N12-SX gives kesterite CdCu$_{2}$GeSe$_{4}$ a theoretical minimum vertical band gap of 0.988 eV and a median energy of optical transitions of 4.222 eV. Experimentally, CdCu2GeSe4 (tetragonal stannite, I-42m) has a band gap of 1.2 eV (single crystal, 300 K, optical absorption).
GW (G₀W₀@r2SCAN) gives NaYF$_{4}$ (space group P4/mmm) a theoretical minimum vertical band gap of 11.03 eV.
HSEsol predicts that Rb2Ag2ZrSe4 (space group C222) (at 1 GPa) has a theoretical minimum vertical band gap of 2.875 eV and a median energy of optical transitions of 6.051 eV.
HSE06 gives a Sc$_{5}$Ga$_{2}$N$_{7}$(001) slab (space group C2/m) (d$_{slab}$ = 13.7 Å) a theoretical minimum vertical band gap of 2.168 eV.